KHCO2 (Cmcm); the RPA on formation and cohesion (on r2SCAN's orbitals); RPA formation energy: -1.39 eV atom⁻¹; vs experimental value: formation enthalpy = -679.7 kJ/mol (298.15 K, critically evaluated thermochemical data)